Computed values

- Pb4GeSe5 (space group I4, #79), (110) surface plane, film thickness 13.4 Å: DFT-LDA calculated bandgap energy 0.94 eV [experiment: bulk Pb4GeSe5 (alloy, Fm-3m): band gap = 0.35 eV (300 K)]
- SiS2 (silicon disulfide) (space group P3221, #154): r2SCAN-L calculated bandgap energy 2.64 eV
- Sn2Nb2O7 (space group P-1, #2): HSE06 hybrid DFT calculated bandgap energy 1.25 eV [experiment: Sn2Nb2O7 (pyrochlore, Fd-3m): band gap = 2.4 eV]
- AlCrO2Cl2 (space group Pmm2, #25): DD-RSH-CAM calculated bandgap energy 6.32 eV
- PrAsS (space group Pnma, #62): HSE06 hybrid DFT (remark: 4f levels left out) calculated bandgap energy 0.00 eV
- ZnHf4N3 (space group P63/mmc, #194): HSE06 hybrid DFT calculated bandgap energy 0.00 eV
- MgTi2Se4 (space group C2/m, #12): HSE06 hybrid DFT calculated bandgap energy 0.79 eV
- K4SSe (space group R-3m, #166): RS-DDH calculated bandgap energy 4.10 eV
- AgTaCl6 (space group R-3, #148), under biaxial strain of +1.5% in the (0001) plane: HSE06 hybrid DFT calculated bandgap energy 3.39 eV
- YRu2GeP (space group I4mm): SOGGA calculated bandgap energy 0.00 eV
- MoRuRhPt (space group Pmmm): HSEsol calculated bandgap energy 0.00 eV
- NbAg2 (space group Immm, #71): HSE06 hybrid DFT calculated bandgap energy 0.00 eV